We ran r2SCAN with HSE06 band edges on Tm deposited on InGaAs2 (001) (remark: this method failed a lab check: a barrier's change between two contacts on one III–V crystal; this method failed a lab check: a barrier's change between two nitrides or other such compounds on Si or Ge; 4f levels left out) and found that its n-type Schottky barrier height is -0.236 eV and its p-type Schottky barrier height is 0.755 eV.

We ran r²SCAN on Y4HfAs5 (space group I4/m) and found that its N_4d(EF) of Y in states/(eV·Y atom) is 0.26, its N_5d(EF) of Hf in states/(eV·Hf atom) is 0.46, its N_4s(EF) of As in states/(eV·As atom) is 0.002 and its N_4p(EF) of As in states/(eV·As atom) is 0.073.

We ran r²SCAN on Zr3Al2 (space group P42/mnm) and found that its room-temperature resistivity is 120.0 μΩ-cm. Experimentally, it has a resistivity of 85 μΩ cm (293 K).

When Ca2In7Sn2 (space group No. 12) is calculated with r²SCAN, the Bader partial charge averaged over Ca sites is 1.34 e, the Bader partial charge averaged over In sites is -0.16 e and the Bader partial charge averaged over Sn sites is -0.77 e.

We ran r²SCAN on a self-trapped electron polaron in CaY2S4 (space group No. 62) (remark: no self-trapped carrier was found) and found that its polaron stabilization energy is 0.00 eV.

When tetragonal SnP is calculated with r2SCAN with the coupling to phonons, the Sommerfeld constant γ from r2SCAN is 1.58 mJ/(mol K²).

When NdSbTe (space group No. 129) is calculated with r2SCAN+rVV10, the Fermi-level density of states g(EF) in the presence of SOC is 0.17 per eV per atom.

We ran r²SCAN on half-Heusler TaPtGa and found that its hull distance is 0.0 meV per atom, its E_coh per atom is 6.18 eV per atom, its mass per unit volume is 13.58 g/cm3 and its formation energy with SOC is -0.705 eV per atom.

When CsK2CuS2 (space group Pnnm) is calculated with HSE, the calculated lowest direct bandgap is 3.67 eV and the calculated electronic band gap Eg with SOC included is 3.39 eV.

When In vacancy in AgInW2O8 (space group P2/c) (in the growth that favours it most) is calculated with r2SCAN with HSE06 band edges, the formation energy in the +1 charge state with the Fermi level at the valence band maximum is 4.83 eV, the formation energy in the 0 charge state with the Fermi level at the valence band maximum is 4.89 eV, the formation energy in the -2 charge state with the Fermi level at the valence band maximum is 5.61 eV and the formation energy in the -3 charge state with the Fermi level at the valence band maximum is 6.96 eV.

We ran GGA-PBEsol on EuPdGe3 (space group I4mm) (on the lattice of EuNiGe3) (remark: without LO-TO splitting) and found that its highest Γ-point phonon frequency is 284 cm-1.

We ran r2SCAN+rVV10 on Zn2ScTe4 (space group C2/m) and found that its volume is 29.2 Å3/atom.

When the (01-1) surface of CoMnV4O12 (space group P1) (ending in 2 O over CoV2, from the bulk band edges) is calculated with HSE, the surface EA is 5.44 eV.

We ran r2SCAN+rVV10 on CsTl2Br2Cl (space group No. 139) and found that its hull distance is 46 meV per atom, its E_coh per atom is 3.00 eV per atom, its mass per unit volume is 5.41 g/cm3 and its formation energy with SOC is -1.313 eV per atom.

When C14H18Cl2CrN2 (space group P-1) is calculated with r2SCAN+rVV10 shifted to the HSE06 gap, the threshold energy for direct absorption of 1 per micrometer is 4.31 eV, the calculated onset energy in excess of the band gap Eg is 0.43 eV, the threshold energy for direct absorption of 10 per micrometer is 4.50 eV, the direct contribution to the absorption coefficient at 589 nm is 0.00 per μm and the photovoltaic efficiency limit of a 0.5 μm film from direct optical transitions is 0.0 %.

When Fd-3m Ge(100) on I-42d ZnGeAs2(100), fit 2 is calculated with r2SCAN+rVV10 with dielectric-dependent hybrid r2SCAN band edges (remark: this method missed its lab check), the band offset VBM(film) − VBM(substrate) is 0.24 eV and the band offset CBM(film) − CBM(substrate) is -0.12 eV.

We ran r²SCAN on Mg2B (space group No. 166) and found that its smallest boron–boron separation d_min is 1.82 Å, its NN Mg–B separation is 2.44 Å and its smallest magnesium–magnesium separation d_min is 3.15 Å.

We ran HSE on V3C4 (space group No. 71) and found that its lowest zone-center optical phonon frequency (negative if imaginary) is -170.4 cm-1.

We ran r²SCAN on Y4CuAl (space group No. 15) and found that its Vzz at the Cu nucleus is 5.65 ×10²¹ V/m², its EFG asymmetry parameter η at the Cu site is 0.93, its magnitude of the Cu quadrupole coupling constant is 30.1 MHz, its highest nuclear quadrupole resonance frequency of copper is 17.1 MHz, its Vzz at the Al nucleus is 2.65 ×10²¹ V/m² and its EFG asymmetry parameter η at the Al site is 0.24.

We ran r2SCAN with HSE06 band edges on Pb_Te in tetragonal PbTeO3 (in the growth regime where the defect forms most readily) (remark: further charges may be stable) and found that its formation energy in the 0 charge state with the Fermi level at the valence band maximum is 2.51 eV and its formation energy in the -2 charge state with the Fermi level at the valence band maximum is 5.42 eV.

We ran r2SCAN+rVV10 with HSE06 band edges on Cu_Hg in CuHgSeBr (space group No. 51) (crystallographic site 2f, (x, y, z) = (0.25, 0.5, 0.72)) and found that its unpaired-spin count for q = 0 is 1 and its unpaired-spin count for q = -1 is 0.00.

We ran r²SCAN on MnCu4Sn (space group F-43m) and found that its stiffness coefficient c11 is 199 GPa, its stiffness coefficient c12 is 90.1 GPa and its stiffness coefficient c44 is 69.6 GPa.

When Sc2BC2 (space group I4/mmm) is calculated with r²SCAN, the hyperbolic spectral bandwidth Δ(ħω) is 0.00 eV and the avg. Im ε_inter for λ from 800 to 2500 nm is 9.3.

When Ti2Ga3B (space group No. 44) is calculated with r²SCAN, the volume is 14.1 Å3/atom.

We ran r2SCAN+rVV10 on C2H5NS (space group No. 14) and found that its volume is 10.1 Å3/atom. Experiment gives C2H5NS (P21/c) a volume of 10.51 Å³/atom (100 K, diffraction).

When V2RhC (space group No. 160) is calculated with r²SCAN, the N_3d(EF) of V in states/(eV·V atom) is 0.82, the N_4d(EF) of Rh in states/(eV·Rh atom) is 0.60 and the N_2p(EF) of C in states/(eV·C atom) is 0.082.

We ran r2SCAN+rVV10 on Y3Zr2N4 (space group No. 164) (remark: metallic, and in good metals electrons carry most of the heat) and found that its bulk/shear modulus ratio is 2.00, its speed of sound (longitudinal) is 6.44 km/s, its transverse sound velocity is 3.53 km/s, its Debye-averaged speed of sound is 3.93 km/s, its T_Debye is 474 K and its minimum lattice thermal conductivity is 1.2 W/(m K).

We ran r2SCAN0 on vacancy-ordered double perovskite Rb2TeBr6 (space group Fm-3m) and found that its lattice parameter a is 10.839 Å. Measurements on it find a = 10.713 Å (X-ray diffraction).

We ran r2SCAN+rVV10 on an orthorhombic AlTaO4 (010)/monoclinic In2Ge2O7 (010) junction and found that its work of interfacial separation is 1.58 J/m2, its closest atomic contact across the interface is 1.81 Å and its interfacial dipole is 0.119 eV.

When C10H8O3 (space group No. 2) is calculated with r2SCAN+rVV10, the effective mass of electrons at an angle of 2° to the crystallographic c axis is 1.6 m_e and the me* at 16° from [110] is 13 m_e.

When Ti4AuSiN2 (space group P-6m2) is calculated with r²SCAN, the (ρλ)_max (worst transport axis) is 60.4 ×10⁻¹⁶ Ω m².

When Co3AuSi6 (space group No. 166) is calculated with r²SCAN, the spectral reflectance R(λ) at 450 nm is 38 %, the spectral reflectance R(λ) at 550 nm is 42 %, the spectral reflectance R(λ) at 633 nm is 46 % and the spectral reflectance R(λ) at 650 nm is 48 %.